- BaRh$_2$Zn in R-3m: PBEsol, harmonic edge ratio ν$_{high}$/ν$_{low}$ of the lowest-frequency vibrational band gap calculated with PBEsol (1 if no gap opens) 1.04, PBEsol zero-point energy 22.6 meV atom⁻¹, harmonic lattice entropy at 298 K from PBEsol phonons 164.0 J/(mol K), constant-volume heat capacity at 298 K (PBEsol, harmonic approximation) 96.4 J/(mol K)
- Cd$_2$TeS in P-4m2: PET-OMAD-S (machine-learned potential) mean linear thermal expansivity at 300 K 4.739 10⁻⁶/K, mean Gruneisen parameter ⟨γ⟩ (300 K) 0.509, C$_p$ at 300 K 95.60 J/(mol K), absolute entropy at 298.15 K 169.36 J/(mol K)
- KTlO$_2$ in R-3m: PBEsol frequency of the lowest Γ-point optical mode (negative values denote imaginary frequencies) 104.2 cm⁻¹, mean linear thermal expansivity at 300 K 15.04 10⁻⁶/K, linear thermal expansivity normal to the c-axis at 300 K 11.98 10⁻⁶/K, linear thermal expansivity along c at 300 K 21.16 10⁻⁶/K, mean Gruneisen parameter ⟨γ⟩ (300 K) 1.557, C$_p$ at 300 K 90.76 J/(mol K)
- YPb$_3$S$_4$ in Pm-3m: PBEsol mean linear thermal expansivity at 300 K 19.48 10⁻⁶/K, mean Gruneisen parameter ⟨γ⟩ (300 K) 2.321, C$_p$ at 300 K 203.12 J/(mol K), absolute entropy at 298.15 K 344.00 J/(mol K)
- Nb$_3$VFe$_4$Sb$_4$ in P-43m: PBEsol mean linear thermal expansivity at 300 K 6.815 10⁻⁶/K, mean Gruneisen parameter ⟨γ⟩ (300 K) 1.643, C$_p$ at 300 K 276.0 J/(mol K), absolute entropy at 298.15 K 331.4 J/(mol K), signed birefringence (n$_ε$ − n$_ω$) 0.000
- BSb in F-43m: PBEsol mean linear thermal expansivity at 300 K 4.596 10⁻⁶/K, mean Gruneisen parameter ⟨γ⟩ (300 K) 0.850, C$_p$ at 300 K 37.38 J/(mol K), absolute entropy at 298.15 K 41.60 J/(mol K)
- rock-salt lead telluride (PbTe): PET-OMAD-S (machine-learned potential) mean linear thermal expansivity at 300 K 25.21 10⁻⁶/K, mean Gruneisen parameter ⟨γ⟩ (300 K) 2.507, C$_p$ at 300 K 52.20 J/(mol K), absolute entropy at 298.15 K 111.12 J/(mol K); vs lab value: linear thermal expansion coefficient 19.8 10⁻⁶/K (300 K), Grüneisen parameter 2.03 (rocksalt, temperature-independent value, diffraction), heat capacity 50.7 J/(mol K) (NaCl type, 300 K), standard entropy 110 J/(mol K) (298 K)
- PdH in P3m1: PBEsol, harmonic edge ratio ν$_{high}$/ν$_{low}$ of the lowest-frequency vibrational band gap calculated with PBEsol (1 if no gap opens) 1.98, PBEsol zero-point energy 82.7 meV atom⁻¹, harmonic lattice entropy at 298 K from PBEsol phonons 45.0 J/(mol K), constant-volume heat capacity at 298 K (PBEsol, harmonic approximation) 33.8 J/(mol K)
- ZrTi$_4$H$_5$ in P4$_2$/m, element: H: a learned potential, harmonic, on a structure that the potential relaxed and DFT didn't upper-to-lower edge frequency ratio of the lowest phonon band gap (machine-learning potential, 1 if no gap) 3.44, vibrational zero-point energy calculated with a machine learning force field 141.6 meV atom⁻¹, vibrational entropy at 298 K from a machine-learning potential 150 J/(mol K), hydrogen phonon band centre from a machine-learned interatomic potential 1323 cm⁻¹, √⟨u²⟩ per Cartesian direction for H at T = 298 K (machine-learned force field) 0.128 Å
- AlB2-type scandium diboride (ScB2): PBEsol, harmonic edge ratio ν$_{high}$/ν$_{low}$ of the lowest-frequency vibrational band gap calculated with PBEsol (1 if no gap opens) 1, PBEsol zero-point energy 91.5 meV atom⁻¹, harmonic lattice entropy at 298 K from PBEsol phonons 33.0 J/(mol K)
- CsRb$_3$F$_4$ in Pm-3m: PBEsol average electronic part of the relative permittivity 2.215, mean linear thermal expansivity at 300 K 35.70 10⁻⁶/K, mean Gruneisen parameter ⟨γ⟩ (300 K) 1.760, C$_p$ at 300 K 204.08 J/(mol K), absolute entropy at 298.15 K 339.84 J/(mol K), n$_∞$ (orientational average) 1.488
- BaLaTiO4 in P4/nmm, double counting: following, kelvin: 600: PBEsol+DMFT at 600 K proportion of states on the magnetic ions at the poorer edge of the DMFT band gap, defined as 0 if the gap is absent or set by a broad band 0.0 %, electronic heat capacity coefficient by DMFT 25.9 mJ/(mol K²)
- BaMg$_2$P$_2$ in I4/mmm, element: Ba: r²SCAN, harmonic, at constant volume r2SCAN harmonic phonon heat capacity at 298 K 112.5 J/(mol K)
- NiAs-type PtSn in P6$_3$/mmc, at 6 GPa: PBEsol absolute entropy at 298.15 K 80.02 J/(mol K)
- half-Heusler lithium magnesium nitride (LiMgN): LDA frequency of the lowest Γ-point optical mode (negative values denote imaginary frequencies) 466.4 cm⁻¹, mean linear thermal expansivity at 300 K 12.06 10⁻⁶/K, mean Gruneisen parameter ⟨γ⟩ (300 K) 1.374, C$_p$ at 300 K 54.00 J/(mol K), absolute entropy at 298.15 K 39.30 J/(mol K)
- Ta$_6$SnSb in Pm-3: PBEsol mean linear thermal expansivity at 300 K 7.004 10⁻⁶/K, mean Gruneisen parameter ⟨γ⟩ (300 K) 1.861, C$_p$ at 300 K 198.40 J/(mol K), absolute entropy at 298.15 K 303.76 J/(mol K)
- CuAl$_3$ in I4/mmm: PBEsol frequency of the lowest Γ-point optical mode (negative values denote imaginary frequencies) 119.1 cm⁻¹, mean linear thermal expansivity at 300 K 20.42 10⁻⁶/K, linear thermal expansivity normal to the c-axis at 300 K 20.76 10⁻⁶/K, linear thermal expansivity along c at 300 K 19.74 10⁻⁶/K, mean Gruneisen parameter ⟨γ⟩ (300 K) 2.382, C$_p$ at 300 K 96.60 J/(mol K)
- AgTe$_2$ in Pa-3: a learned potential, harmonic, on a structure that the potential relaxed and DFT didn't upper-to-lower edge frequency ratio of the lowest phonon band gap (machine-learning potential, 1 if no gap) 1.35, vibrational zero-point energy calculated with a machine learning force field 17.0 meV atom⁻¹, vibrational entropy at 298 K from a machine-learning potential 146.4 J/(mol K)
- Be (beryllium) in P6$_3$/mmc: PBEsol mean linear thermal expansivity at 300 K 10.03 10⁻⁶/K, mean Gruneisen parameter ⟨γ⟩ (300 K) 1.135, C$_p$ at 300 K 15.72 J/(mol K), absolute entropy at 298.15 K 8.805 J/(mol K); vs lab value: linear thermal expansion coefficient 12.3 10⁻⁶/K (293 to 373 K, 98.9% pure), Grüneisen parameter 1.16, heat capacity 16.443 J/(mol K) (hexagonal, 298 K), standard entropy 9.5 J/(mol K) (298.15 K)
- Cs$_4$HgBi$_2$ in R-3m: a learned potential, quasi-harmonic to first order, at constant pressure, on a structure that the potential relaxed and DFT didn't C$_p$ at 300 K (MLIP) 177.8 J/(mol K)
- La$_2$U$_2$O$_9$ in P-3m1: r²SCAN, harmonic upper bound over lower bound of the lowest forbidden phonon frequency range (DFT-r2SCAN, 1 if there is none) 1, zero-point energy (ZPE) calculated with r2SCAN 57.0 meV atom⁻¹, DFT (r2SCAN) vibrational entropy at T = 298 K 290 J/(mol K), r2SCAN harmonic phonon heat capacity at 298 K 264 J/(mol K)
- NaLi5Sb2 in P3m1: PET-OMAD-S (machine-learned potential) mean linear thermal expansivity at 300 K 24.89 10⁻⁶/K, linear thermal expansivity normal to the c-axis at 300 K 23.54 10⁻⁶/K, linear thermal expansivity along c at 300 K 27.58 10⁻⁶/K, mean Gruneisen parameter ⟨γ⟩ (300 K) 1.067, C$_p$ at 300 K 184.24 J/(mol K), absolute entropy at 298.15 K 239.84 J/(mol K)
- Mo3Al8 in C2/m: PBEsol, quasi-harmonic to first order, at constant pressure, with the electrons' part, if any C$_p$ at 300 K (PBEsol) 241 J/(mol K)
- alpha-Ti in P63/mmc, at 15 GPa: PBEsol frequency of the lowest Γ-point optical mode (negative values denote imaginary frequencies) 113.8 cm⁻¹, mean Gruneisen parameter ⟨γ⟩ (300 K) 0.717, C$_p$ at 300 K 23.67 J/(mol K), absolute entropy at 298.15 K 29.43 J/(mol K); vs lab value: Ti (P63/mmc): Grüneisen parameter 1.09 (zero-pressure value); Ti (P63/mmc) at ambient pressure: heat capacity 25 J/(mol K) (at STP), standard entropy 30.6 J/(mol K) (298 K)
- NbMo$_3$ in Fm-3m: PBEsol, quasi-harmonic to first order, at constant pressure C$_p$ at 300 K (PBEsol) 94.8 J/(mol K)
- LiGaS$_2$ (lithium thiogallate) in I-42d: PBEsol frequency of the lowest Γ-point optical mode (negative values denote imaginary frequencies) 111.4 cm⁻¹, average electronic part of the relative permittivity 5.018, mean linear thermal expansivity at 300 K 8.998 10⁻⁶/K, mean Gruneisen parameter ⟨γ⟩ (300 K) 0.698, C$_p$ at 300 K 87.00 J/(mol K), absolute entropy at 298.15 K 103.00 J/(mol K); vs lab value: LiGaS2 (Pna21): linear thermal expansion coefficient 8.13 10⁻⁶/K (along a, 303 to 723 K, high-temperature powder X-ray diffraction), heat capacity 90.08 J/(mol K) (300 K, DSC)
- BePd$_2$ in I4/mmm: PBEsol absolute entropy at 298.15 K 83.31 J/(mol K)
- Na3TmHg2Pb2 in Pn-3m: PBEsol, quasi-harmonic to first order, at constant pressure, with the electrons' part, if any C$_p$ at 300 K (PBEsol) 204.0 J/(mol K)
- ZrTi$_3$N$_4$ in Pm-3m: PET-OMAD-S (machine-learned potential) mean linear thermal expansivity at 300 K 7.338 10⁻⁶/K, mean Gruneisen parameter ⟨γ⟩ (300 K) 1.768, C$_p$ at 300 K 152.96 J/(mol K), absolute entropy at 298.15 K 134.32 J/(mol K)
- Ga2S3 in R-3c: PBEsol frequency of the lowest Γ-point optical mode (negative values denote imaginary frequencies) 72.59 cm⁻¹, mean linear thermal expansivity at 300 K 11.14 10⁻⁶/K, mean Gruneisen parameter ⟨γ⟩ (300 K) 1.502, C$_p$ at 300 K 115.05 J/(mol K), absolute entropy at 298.15 K 144.45 J/(mol K); vs lab value: Ga2S3 (monoclinic ordered metal-deficient zinc blende, Cc): heat capacity 112.6 J/(mol K) (powder, 298 K, Tian-Calvet and relaxation calorimetry), standard entropy 142.8 J/(mol K) (powder, 298 K, integration of measured heat capacity)
- Rb$_4$LiCl$_5$ in P4/m, element: Li: PBEsol, harmonic edge ratio ν$_{high}$/ν$_{low}$ of the lowest-frequency vibrational band gap calculated with PBEsol (1 if no gap opens) 1.07, PBEsol zero-point energy 20.6 meV atom⁻¹, harmonic lattice entropy at 298 K from PBEsol phonons 443 J/(mol K), constant-volume heat capacity at 298 K (PBEsol, harmonic approximation) 242 J/(mol K), average Li vibrational frequency (PBEsol) 237 cm⁻¹, DFT-PBEsol per-axis ⟨u²⟩^(1/2) of Li at T = 298 K 0.183 Å
- NaLuO2 in C2/m: a learned potential, harmonic, on a structure that the potential relaxed and DFT didn't upper-to-lower edge frequency ratio of the lowest phonon band gap (machine-learning potential, 1 if no gap) 1.03, vibrational zero-point energy calculated with a machine learning force field 54.5 meV atom⁻¹, vibrational entropy at 298 K from a machine-learning potential 89.2 J/(mol K)